compound & space group & case & functional & remark & result & observed \\
\hline
MgAu2O4 (magnesium gold oxide) & #88 & holes & HSE06+SOC & - & S (300 K, doping 1e+18 cm⁻³) 587 uV/K; S (300 K, doping 1e+19 cm⁻³) 394 uV/K; S (300 K, doping 1e+20 cm⁻³) 236 uV/K; S (300 K, doping 1e+21 cm⁻³) 137 uV/K & - \\
Sr6Y2Al4O15 (strontium yttrium aluminum oxide) & #5 & - & r2SCAN & - & specific heat cv at 298 K 0.498 kJ/(kg K) & - \\
Y-Au-Li compound Y4Au3Li & #123 & under biaxial strain of +2.4% in the (001) plane & r2SCAN & without LO-TO splitting & top zone-centre optical mode 318 cm-1 & - \\
CuAuTe2Se2 & #11 & - & r²SCAN+rVV10 & - & magnetic moment 0.00 μB/atom & - \\
spinel Y2ZnSe4 & - & - & r²SCAN+rVV10 & - & formation energy per atom -1.75 eV atom⁻¹ & - \\
Y2CoZnC (yttrium cobalt zinc carbide) & #123 & - & r2SCAN & - & plasma energy 3.13 eV; √⟨v_F²⟩ 3.57 ×10⁵ m/s; ρ0 × λ 19.1 ×10⁻¹⁶ Ω m²; lowest Drude plasma frequency 2.94 eV; ħω_p (max) 3.22 eV; product of resistivity and electron mean free path along the most favourable axis 18.6 ×10⁻¹⁶ Ω m² & - \\
RbCo2Se2 (rubidium cobalt selenide) & #139 & - & PBEsol+SOC & - & DOS within ~0.4 eV of EF 0.866 states/eV per atom; highest spin magnetic moment among all atomic sites 0.751 Bohr magnetons; magnitude of the largest atomic orbital magnetic moment 0.017 Bohr magnetons & ordered moment 0.59 μB (single crystal, for Co, SQUID-VSM magnetisation) \\
C20H32CoN6O12 & #2 & - & r²SCAN+rVV10 shifted to the HSE06 gap & - & refractive index at 589 nm at 32° to the c axis 1.51; real part of the refractive index at 589 nm with the electric field 32° off the b axis 1.82; principal refractive index at 589 nm (53° from a) 2.07 & - \\
YPd2Cu & I4/mmm & - & r2SCAN & - & zz component of the Y electric-field-gradient tensor in its principal axis system -3.60 ×10²¹ V/m²; Y-site field-gradient asymmetry parameter 0.00; zz component of the Pd electric-field-gradient tensor in its principal axis system 9.99 ×10²¹ V/m²; Pd-site field-gradient asymmetry parameter 0.00; size of the Pd NMR quadrupolar coupling CQ 160 MHz; highest zero-field quadrupole resonance frequency of the Pd nuclei 47.9 MHz & - \\
monolayer Sb2Te3 on TaS2 & - & - & r²SCAN+rVV10 & - & unrelaxed work of adhesion 0.323 J/m^2; out-of-plane spacing between the 2D layer and the electrode 3.28 Å; WF of the contact 6.13 eV; VL shift on addition of the two-dimensional layer -1.10 eV & - \\
Sc-Pd-Al compound Sc2Pd3Al9 & #15 & - & r2SCAN & - & magnetic moment 0.07 μB/atom & - \\
ditin(II) oxide sulfate & #114 & N_O defect, 8e site at (0.17, 0.19, 0.65), most favorable growth conditions for the defect & r²SCAN with HSE06 band edges & further charges may be stable & formation energy with the Fermi level at midgap 2.07 eV & - \\
Ba6AuAs2N & #14 & - & r²SCAN+rVV10 & - & (ρλ)_max (worst transport axis) 495 ×10⁻¹⁶ Ω m² & - \\
BiCrO4F & C2/m & (110) surface, ending in half a plane of O over half a plane of O and Cr & r2SCAN & - & surface formation energy 0.45 J/m^2 & - \\
Cs2UI4Br2 & #2 & - & r²SCAN+U shifted to the HSE06 gap & - & calculated absorption onset energy minus bandgap 0.29 eV; direct absorption onset at α = 10 μm⁻¹ 4.40 eV; direct contribution to the absorption coefficient at 589 nm 0.00 per μm; ideal solar cell efficiency for a 0.5 μm thick absorber with direct absorption only 6.5 % & - \\
NaAlSi5 & Cmc21 & - & HSE06 & - & calculated minimum vertical gap between the valence and conduction bands 0.48 eV & - \\